DFT results

trigonal ZrNbC (P-3m1, No. 164), 10 GPa by SevenNet-l3i5 (machine-learned potential) => volume 15.2 Å^3/atom
rhombohedral NaInBr3 (R3, No. 146) by r2SCAN+rVV10 => volume 31.2 Å^3/atom
monoclinic PdTeI6 (C2/m, No. 12) by r2SCAN+rVV10 => volume 39.5 Å^3/atom
monoclinic Cu4Cd2SiGeS8 (Pm, No. 6) by HSE06 => volume 19.8 Å^3/atom
trigonal SrCdO2 (P3121, No. 152) by vdW-DF3-opt2 => volume 18.0 Å^3/atom
4H-SiC (P63mc, No. 186), 10 GPa by MS0 => volume 10.0 Å^3/atom [experiment: SiC (R3m) at ambient pressure: volume 10.33 Å³/atom (diffraction)]
rhombohedral BeHg2ZnTe4 (R3m, No. 160) by r²SCAN => volume 30.4 Å^3/atom
hexagonal ScHfPd6 (P63/mmc, No. 194) by r²SCAN => volume 15.8 Å^3/atom
monoclinic Ba2HfNbTe6 (P21/c, No. 14) by r²SCAN => volume 33.2 Å^3/atom
monoclinic C10H10N2O7S2Zn2 (C2/c, No. 15) by r2SCAN+rVV10 => volume 10.9 Å^3/atom
BaSr2I6 (R-3m) by rVV10 => volume 46.7 Å^3/atom
CuMgCoO3 (P21/m), no spin by r2SCAN+U => volume 9.7 Å^3/atom